crystal; symmetry; case; expt.; functional; remark; result
Hf2Si; Fddd; (115) surface; -; r²SCAN; -; γ_surf 2.5 J/m²
Cl6 Re1 Tl2; Fm-3m, no. 225; -; -; r²SCAN+rVV10; -; "mean-field ordering temperature 37 K; Weiss temperature -112 K; spin-wave bandwidth 13 meV; spin-wave velocity vsw (maximum) 9.5 km s⁻¹"
TaSb2; C2/m; -; -; r²SCAN + SOC; The undoped crystal's own electrons and holes change the coefficient by 10 μV/K or more up to 10²⁰ per cm³ at 300 K, up to 10²¹ at 600 K and up to 10²¹ at 900 K, and the second set's often at heavier doping and lower temperature too. Those values, of which some even have their sign reversed, hang on the overlap, and on giving electrons and holes the same relaxation time. HSE06 gives these bands no gap; "intrinsic conductivity per unit relaxation time (σ/τ) at T = 300 K 31 ×10¹⁸ per Ω m s; intrinsic conductivity per unit relaxation time (σ/τ) at T = 600 K 36 ×10¹⁸ per Ω m s; intrinsic conductivity per unit relaxation time (σ/τ) at T = 900 K 42 ×10¹⁸ per Ω m s"
Mg1 Pu1 S5 Sr2; Cmc2_1, no. 36; -; -; r²SCAN; -; "NN Mg–S separation 2.38 Å; NN Pu–S separation 2.67 Å; NN Sr–S separation 2.95 Å"
Fe1 Ni1 Rh1 Zn1; F-43m, no. 216; -; -; r²SCAN; -; "imaginary part of the interband dielectric function at 0.5 eV 36; imaginary part of the interband dielectric function at 0.75 eV 13; imaginary part of the interband dielectric function at 1 eV 12; imaginary part of the interband dielectric function at 1.25 eV 22; imaginary part of the interband dielectric function at 1.5 eV 26; imaginary part of the interband dielectric function at 2 eV 24"
Cr3 In2 Mn1; P4mm, no. 99; -; -; GGA-PBEsol; doubtful; wavenumber of the lowest-lying optical phonon at the Brillouin zone centre (negative if imaginary) 89.66 cm^-1
P6/mmm YSi2(10-10) on Fm-3m BaO(100); -; -; -; r²SCAN+rVV10; -; "minimum atom–atom distance between film and substrate 1.84 Å; interface dipole Δ 3.64 eV"
Cs1 Pt2 Zn3; Cmcm, no. 63; -; -; r²SCAN; -; ΔHf -0.4 eV atom⁻¹
AgIrSbO6; P-31c; -; -; r²SCAN; -; "Pugh's ductility index (B/G) 2.94; P-wave velocity VP 4.11 km s⁻¹; transverse wave speed cT 1.99 km s⁻¹; mean sound speed 2.24 km s⁻¹; Debye temperature θD 286 K; minimum lattice thermal conductivity 0.83 W/(m·K)"
C15H17Br2FeN2O3; P-1, no. 2; -; -; r²SCAN+rVV10; -; "energy above hull (E_hull) 266 meV atom⁻¹; energy of cohesion 4.73 eV atom⁻¹; mass density 1.98 g/cc"
Cs1 Mn1 O2; C2/c, no. 15; -; -; r²SCAN+U; -; "energy above hull (E_hull) 59 meV atom⁻¹; mass density 3.87 g/cc"
Mo1 S1 Se2 Te1 W1; P3m1, no. 156; -; -; r²SCAN+rVV10; -; calculated band gap in the presence of spin-orbit coupling 0.00 eV
Pd7 Ta1; I4/mmm, no. 139; -; -; r²SCAN; -; "elastic stiffness constant C11 274 GPa; elastic stiffness constant C12 158 GPa; elastic stiffness constant C13 164 GPa; elastic stiffness constant C33 264 GPa; elastic stiffness constant C44 100 GPa; elastic stiffness constant C66 101 GPa"
Cu3 Mn1(110) surface; Pm-3m, no. 221; half a plane of Cu termination above MnCu; -; r²SCAN; -; γ_surf 1.7 J/m²
Co1 Sc2; C2/m, no. 12; -; -; r²SCAN; -; "number of 3d electrons per scandium atom in filled states 1.9; scandium 3d band centre (filled states only, Fermi level at zero) -1.47 eV; number of 3d electrons per cobalt atom in filled states 7.9; cobalt 3d band centre (filled states only, Fermi level at zero) -1.92 eV"
Ba1 Nb2 O11 V2; R-3m, no. 166; O-site vacancy, site 9d at 0.5 0 0.5, in the growth that favours it most; -; r²SCAN with HSE06 band edges; "further charges may be stable; By its imaginary polar vibration the perfect crystal would distort at 0 K, and these numbers are for the undistorted form"; defect formation enthalpy with the Fermi energy at midgap -0.98 eV
ZrTa2Nb6; C2/m; -; -; r²SCAN; -; "small-sphere absorption in water over the 400–700 nm range 15 μm²/μm³; small-sphere absorption in water over the 700–1350 nm range 3.6 μm²/μm³"
Ga4SnSe7; Pc; -; a = 7.577, b = 6.666, c = 13.023 Å (293 K, X-ray diffraction, on the paper's own axes); PBE+D3; D3 may have made this false; "lattice parameter a 7.605 Å; lattice parameter b 6.666 Å; cell length c 13.040 Å; unit-cell angle β 106.72 °"
Br3 Cl2 F1 K6; C2/m, no. 12; -; -; r²SCAN+rVV10; -; "me* at 3° from the ab-plane normal 0.43 m₀; me* perpendicular to that axis 0.44 m₀"
Al3 Ni1 Y10(10-10) surface; P6_3/mmc, no. 194; -; -; r²SCAN; -; γ_surf 1.1 J/m²
F4 Mo1 O1; P2_1/c, no. 14; -; -; r²SCAN+rVV10; -; "Pugh's ductility index (B/G) 1.78; P-wave velocity VP 2.85 km s⁻¹; transverse wave speed cT 1.62 km s⁻¹; mean sound speed 1.80 km s⁻¹; Debye temperature θD 222 K; minimum lattice thermal conductivity 0.58 W/(m·K)"
CsRbCa2P2; P4mm; -; -; HSE; -; "calculated minimum direct band gap 2.65 eV; calculated band gap in the presence of spin-orbit coupling 2.32 eV"
FeCo3Al2; P4/mmm; (103) surface; -; r²SCAN; -; electron work function 4.9 eV
AuZn (100) on HfSiS (001); -; -; -; r²SCAN+rVV10; -; "work of separation 0.980 J/m²; minimum atom–atom distance between film and substrate 2.46 Å; contact potential Vc -0.308 eV"
C4 Mo1 Ta4(001) surface; I4/m, no. 87; C4 Mo1 Ta4 termination above C4 Mo1 Ta4; -; r²SCAN; -; γ_surf 2.0 J/m²
ordered In1.5Ga0.5O3; Cmc2_1, no. 36; valence-band holes; -; HSE06 + SOC; -; "S at carrier concentration 1e+18 cm⁻³ and T = 900 K 764 μV/K; S at carrier concentration 1e+19 cm⁻³ and T = 900 K 566 μV/K; S at carrier concentration 1e+20 cm⁻³ and T = 900 K 368 μV/K; S at carrier concentration 1e+21 cm⁻³ and T = 900 K 169 μV/K"
C17H11N2O4Re; P-1, no. 2; -; -; r²SCAN+rVV10; -; "number of 2p electrons per carbon atom in filled states 2.6; mean energy of the filled carbon 2p states measured from the valence band edge -5.62 eV; number of 2p electrons per oxygen atom in filled states 4.5; mean energy of the filled oxygen 2p states measured from the valence band edge -5.79 eV"
alpha-quartz SiO2; P3221; interstitial F; -; HSE; "F_i(+1) can rearrange into a lower defect; F_i can rearrange into a lower defect"; net spin magnetic moment ms at defect charge +1 0 Bohr magnetons
Zr2Ni2Cu; Immm; -; -; r²SCAN; -; D(EF) 0.75 per eV per atom
RhSe2; Pnnm; -; -; r²SCAN; -; "small-sphere absorption in water over the 400–700 nm range 9.2 μm²/μm³; small-sphere absorption in water over the 700–1350 nm range 9.5 μm²/μm³"
Co2 F8 Mg1 Na1; Cmmm, no. 65; -; -; HSE; -; "maximum absolute local magnetic moment on Co (atomic-sphere integration) 2.94 Bohr magnetons; maximum absolute local magnetic moment on F (atomic-sphere integration) 0.13 Bohr magnetons"
Au1 Ga1; Pnma, no. 62; -; -; MACE-MPA-0 (machine-learned potential); -; wavenumber of the lowest-lying optical phonon at the Brillouin zone centre (negative if imaginary) 41.58 cm^-1